First-principles data

At the r²SCAN level, CuPd3O6 [#65] shows a distance to the convex hull of 0.0 meV atom⁻¹, a cohesive energy of 3.90 eV atom⁻¹, a total DOS at the Fermi energy of 0.12 per eV per atom, an unrenormalized Sommerfeld coefficient γ_0 of 2.9 mJ/(mol K²) and a ρ of 7.27 g/cm3. At the r²SCAN level, Heusler Pd2HfAl shows a constant-volume heat capacity at 50 K of 42.4 J/(mol K), a constant-volume heat capacity at 100 K of 72.4 J/(mol K), a constant-volume heat capacity at 200 K of 90.8 J/(mol K), a constant-volume heat capacity at 298 K of 95.6 J/(mol K), a constant-volume heat capacity at 600 K of 98.8 J/(mol K) and a constant-volume heat capacity at 1000 K of 99.2 J/(mol K). According to r²SCAN, Y4RhAu3 [#123] has a distance to the convex hull of 39 meV atom⁻¹, a cohesive energy of 4.92 eV atom⁻¹, a total DOS at the Fermi energy of 0.56 per eV per atom, an unrenormalized Sommerfeld coefficient γ_0 of 10.48 mJ/(mol K²), a ρ of 9.79 g/cm3 and a DFT+SOC formation energy of -0.918 eV atom⁻¹. According to PBEsol+DMFT, MnGa4 [#229] has a linear specific heat coefficient γ of 18.670 mJ/(mol K²). Experiment gives it a Sommerfeld coefficient of 9.15 mJ/(mol K²) (at low temperatures, by relaxation calorimetry, on several crystals glued together).